Simulation summary

HSE06@PBE predicts that α-rhombohedral B has a calculated smallest direct gap of 2.466 eV. In experiments on B (amorphous), the smallest direct gap is 2.08 eV (298 K, onset of direct absorption, tentative assignment, 0.37 um film, optical absorption).

DFT (r2SCAN) gives HfSSe (P2/m) (-3% biaxial strain parallel to (100)) a calculated smallest direct gap of 0.471 eV.

PET-OMAD-S (machine-learned potential) gives scheelite SrWO4 (I41/a) (remark: without LO-TO splitting) a highest zone-center phonon of 906 cm⁻¹. Experimentally, it has a highest zone-centre phonon of 921 cm⁻¹ (room-temperature Raman scattering).

hybrid DFT (HSE06) predicts that Li2O5Si2 (C2221) has a calculated least direct gap of 7.35 eV.

DFT (r2SCAN) predicts that Co4Fe2P4Zr (Amm2) has a shear modulus of 118.5 GPa and a Young's modulus of 294 GPa.

DFT (r2SCAN) predicts that HfO4Ti (P-4m2) has a volume of 10 Å³ per atom.

r2SCAN+rVV10 predicts that the Ce2N2Te (001) surface (C2/m) has a surface ionization energy of 4.7 eV.

hybrid DFT (HSE06) gives Br6Hg2NaTa (Fm-3m) a calculated least direct gap of 1.71 eV.

optB88-vdW predicts that B32 InNa has a density of states within about 0.2 eV of the Fermi level of 0.256 states/eV per atom and a mean Fermi velocity of 7.427 10⁵ m/s.

PBE force theorem, Monte Carlo predicts that Cu4InMn (P63mc) (transition: Curie) has a Curie temperature by the force theorem of 111 K. Experiment gives it a Curie temperature of 540 K.

r2SCAN fit to orders predicts that CdCr2S4 thiospinel (transition: Curie) has a magnon bandwidth by the fit to orders of 65 meV and a spin-wave stiffness by the fit to orders of 45 meV Å².

SevenNet-0 (machine-learned potential) gives HfN4Zr3 (Cmmm) a shear modulus (Hill average) of 98.19 GPa and a Young's modulus (Hill average) of 262.4 GPa.

DFT (PBE) predicts that Cu2NiRu (I4/mmm) has a magnetic moment of 0.5 μB per atom.

PBEsol on HSE06 bands + SOC gives zinc-blende SZn (F-43m) (12 GPa) an electron mobility at 300 K (mean over directions) of 146.1 cm²/(V s) and a hole mobility at 300 K (mean over directions) of 68.96 cm²/(V s). Experimentally, SZn (cubic, -43m, F-43m) has an electron mobility of 165 cm²/(V s) (300 K, undoped). Experimentally, SZn (β, zincblende, F-43m) at ambient pressure has a hole mobility of 10 cm²/(V s).

Boltzmann equation in r2SCAN predicts that K2NaP3Zn3 (P-6m2) (temperature: 300) has a mean lattice thermal conductivity at 300 K by the Boltzmann equation in r2SCAN of 3.46 W/(m K).

PET-OMAD-S (machine-learned potential) gives ScAgSe2 (P-3m1) (+1.5% biaxial strain in the (0001) plane) an energy relative to the unstrained cell of 2.969 meV/atom and a mean in-plane stress, positive in tension of 1.515 GPa.